compound, symmetry, system, experiment, method, remark, result
BaNi(SeO4)2, R-3, -, -, r2SCAN+U shifted to the HSE06 gap, -, long-wavelength index of refraction 1.81; high-frequency relative permittivity 3.26; optical constant n at 589 nm 1.83; long-wavelength birefringence 0.057; optical anisotropy Δn (589 nm) 0.061; Abbe coefficient 48
C6H7BrN2O3Pb(001) slab, #14, "outermost layer H, subsurface 2 H (out of H2N), N (out of H2N), C and C, from the bulk band edges", -, r2SCAN+rVV10, -, E_vac − E_VBM 5.79 eV
Mg3CdTe4 (magnesium cadmium telluride), #115, Te_i defect, -, r2SCAN+rVV10 with HSE06 band edges, -, "zero-phonon transition energy for electron capture by the q = +1 defect 2.41 eV; relaxation energy E_rel (electron capture, initial charge +1) 0.23 eV; mean phonon energy ħω for electron capture at q = +1 24 meV; lower limit of the Huang-Rhys parameter for electron capture at q = +1 9.2; classical CC-diagram barrier to nonradiative electron trapping by a defect of charge +1 5.28 eV; emission peak energy for radiative electron capture in charge state +1 2.18 eV"
Co2Cu, P-3m1, -, -, r²SCAN, -, magnetic moment per atom 1.19 μ_B/atom
C18H24Cl2N4O2, #2, -, -, r2SCAN + SOC, -, E_g (r2SCAN+SOC) 3.87 eV
silver indium disulfide, #166, -, -, r²SCAN, -, averaged Ag self-IFC 85 N/m; averaged In self-IFC 124 N/m; averaged S self-IFC 137 N/m
intermetallic ZrTi4Ir5, #123, -, -, r²SCAN, -, DOS at E_F with SOC 0.72 per eV per atom; E_coh (SOC) 6.54 eV per atom
Fr2TcCl6 (francium technetium chloride), #225, -, -, r2SCAN+rVV10, -, E_form -1.76 eV per atom
Pd3S4 (palladium sulfide), #227, -, -, r²SCAN, -, magnetic moment per atom 0.00 μ_B/atom
hexagonal gadolinium sesquioxide, #164, shear strain of +3.38% between the [1-100] and [0001] directions, -, TASK, -, largest atomic spin magnetic moment 6.746 Bohr magnetons
CaBi2B4O10, #2, -, -, HSE, -, computed E_gap 4.88 eV
MgZn4S4Se, #160, in the CdZn4S4Se lattice, -, HISS, -, computed minimum direct band gap 3.296 eV
Ge4RuP4, #1, ε_biax = +1.5% in the (001) plane, -, HSE, -, min. optical phonon freq. at Γ (imag. as negative) 138.8 1/cm
silicon(IV) selenide, #122, -, SiSe2 (Ibam): volume = 28.25 Å³/atom (diffraction), r2SCAN+rVV10, -, cell volume per atom 25.6 Å³/atom
intermetallic HfIr5Al4, #123, -, -, r²SCAN, -, shear modulus 130 GPa; modulus of elasticity in tension 332 GPa; Poisson's ratio (μ) 0.28; ρ 14.6 g/cm3; bulk modulus 247 GPa; elastic anisotropy index Aᵁ 0.07
Ta2CrB2 (tantalum chromium boride), #127, "C_B defect, on 1 of 12 sublattice sites", -, r²SCAN, -, cell parameter a 5.896 Å; cell parameter along the c axis 3.225 Å; avg. dopant–NN distance 1.820 Å; ΔV_atom/V_atom -0.597 %
CoGaNbS5, P-3m1, -, -, r2SCAN+rVV10, -, cell volume per atom 18.1 Å³/atom
barium bromate, #15, hole carriers, -, r2SCAN + SOC, "The holes are so heavy that they may hop rather than move in bands, which the calculation assumes", thermoelectric power (TEP) at 600 K with doping of 1e+18 per cubic centimetre 822 μV K⁻¹; thermoelectric power (TEP) at 600 K with doping of 1e+19 per cubic centimetre 623 μV K⁻¹; thermoelectric power (TEP) at 600 K with doping of 1e+20 per cubic centimetre 425 μV K⁻¹; thermoelectric power (TEP) at 600 K with doping of 1e+21 per cubic centimetre 225 μV K⁻¹
CoSc/a-HfO2 gate stack, -, -, -, r²SCAN, a learned potential made the glass; this method failed a lab check: effective work function on HfO₂, gate electrode EWF 3.37 eV
intermetallic MgYRh4, #216, -, -, GGA-PBEsol, -, bulk resistivity at room temperature 32.7 μΩ-cm
intermetallic V4Mn3Co, #47, -, -, r²SCAN, -, CIE 1976 lightness 77; color coordinate a* 0.00; colour coordinate b* -1; CIELAB chroma 1
Pb3Po2At2, #12, -, -, r2SCAN+rVV10, -, "n(At 6p) per atom summed over filled states 5.2; astatine 6p band centre (filled states only, valence band top at zero) -2.39 eV"
BiSc3O6, R-3m, -, -, r2SCAN+rVV10, -, magnetic moment per atom 0.00 μ_B/atom
intermetallic FeAu4, #139, -, -, r²SCAN, -, electronic DOS at the Fermi energy 0.42 per eV per atom